orthorhombic NSnTi3 (space group Cmcm) / DFT (r2SCAN) / volume per atom 15 Å³/atom
triclinic C5H3ClN2O2 (space group P1), at 4 GPa / rVV10 / volume per atom 10 Å³/atom; vs measured: C5H3ClN2O2 (P1) at ambient pressure: volume = 11.50 Å³/atom (100 K, diffraction)